According to r2SCAN+rVV10, Ta₂Mo (I4/mmm, No. 139) has a total magnetic moment per atom of 0.00 μB per atom.

At the HSE06 level, Ca₂MnO₃ (P3̄m1, No. 164) shows a total magnetic moment per atom of 0.83 μB per atom.

According to r²SCAN, Zr₂Mn₅B₄ (Fmmm, No. 69) has a total magnetic moment per atom of 0.00 μB per atom.

At the r²SCAN level, V₅Ga₄ (I4/mmm, No. 139) shows a total magnetic moment per atom of 0.10 μB per atom.

At the LDA level, Fe₂AlB₂ MAB phase (under biaxial strain of +2.4% in the (001) plane) shows a total magnetic moment per atom of 0.29 μB per atom. As measured, unstrained Fe2AlB2 (orthorhombic Fe2AlB2 type, Cmmm) has a saturation moment per atom of 0.5 μB (powder, SQUID magnetometry).

At the r²SCAN level, V₃Mn₂Ru (P4/mmm, No. 123) shows a total magnetic moment per atom of 0.01 μB per atom.

At the HSE06 level, Ta₂Ru₄ZnSn (R3̄m, No. 166) shows a total magnetic moment per atom of 0.00 μB per atom.

According to r²SCAN, rhombohedral samarium oxyfluoride (remark: 4f moments left out) has a total magnetic moment per atom of 0.00 μB per atom.

At the rVV10 level, TaMnSe₅ (P2₁/m, No. 11) (ferromagnetic) shows a total magnetic moment per atom of 0.52 μB per atom.

At the r2SCAN+rVV10 level, Tl2CeSe3 (P21/m) shows a total magnetic moment per atom of 0.00 μB per atom.

At the r²SCAN level, NiBe₃ (I4/mmm, No. 139) shows a total magnetic moment per atom of 0.00 μB per atom.

According to r2SCAN+rVV10, Hg₃PaTe₂Cl₆ (P2₁/c, No. 14) has a total magnetic moment per atom of 0.08 μB per atom.

At the r2SCAN+U level, Nd2WO6 (P2/c) (remark: 4f moments left out) shows a total magnetic moment per atom of 0.00 μB per atom.

At the r²SCAN level, SrHg₂F₈ (I422, No. 97) shows a total magnetic moment per atom of 0.00 μB per atom.

According to r²SCAN, Na₄CuPt₃O₈ (C2/m, No. 12) has a total magnetic moment per atom of 0.00 μB per atom.

At the LDA level, Cu₂CrSe₄ (Ama2, No. 40) shows a total magnetic moment per atom of 0.14 μB per atom.

According to r2SCAN+rVV10, YNi4PSe4 (P3m1) (remark: the magnetic order is undecided) has a total magnetic moment per atom of 0.13 μB per atom.

At the r²SCAN level, Mn₃Ag₄In (I4/mmm, No. 139) (remark: not the ground state) shows a total magnetic moment per atom of 1.54 μB per atom.

According to r2SCAN+U+rVV10, KAgCrCl₆ (C2, No. 5) has a total magnetic moment per atom of 0.00 μB per atom.

According to PBEsol, BaCr₂As₂ (I4/mmm, No. 139) has a total magnetic moment per atom of 0.00 μB per atom.

At the AM05 level, Heusler Co₂MnSn shows a total magnetic moment per atom of 1.25 μB per atom. As measured, it has a saturation moment per atom of 1.27 μB (saturation magnetisation).

At the r²SCAN level, Sc₂Zr₃In₁₀Sn₅ (F222, No. 22) shows a total magnetic moment per atom of 0.00 μB per atom.

At the r²SCAN level, the (11-20) surface of MnSe (P63/mmc) (7.5 Å film) (remark: not the ground state) shows a total magnetic moment per atom of 2.37 μB per atom.

According to PBEsol, Ba₂NbMoO₆ (Fm3̄m, No. 225) (at a pressure of 20 GPa) (remark: not the ground state) has a total magnetic moment per atom of 0.00 μB per atom.

According to r²SCAN, AgHgCdGaS₄ (Pc, No. 7) has a total magnetic moment per atom of 0.00 μB per atom.

According to r²SCAN, Sc₂Nb₇Ni (P4/mmm, No. 123) has a total magnetic moment per atom of 0.00 μB per atom.

At the r²SCAN level, Li6CuF8 (I4/mmm) shows a total magnetic moment per atom of 0.07 μB per atom.

At the r²SCAN level, Ta₂N₃F (P1̄, No. 2) shows a total magnetic moment per atom of 0.00 μB per atom.

According to r2SCAN+rVV10, CsK2CeI8 (P2/m) has a total magnetic moment per atom of 0.02 μB per atom.

At the r²SCAN level, Sc₆VO₁₂ (R3̄, No. 148) shows a total magnetic moment per atom of 0.05 μB per atom.

At the r²SCAN level, Sc₂CuSi₃ (P6̄m2, No. 187) shows a total magnetic moment per atom of 0.00 μB per atom.

According to r2SCAN+U+rVV10, C4H4Mn3O10P2 (P-1) has a total magnetic moment per atom of 0.22 μB per atom.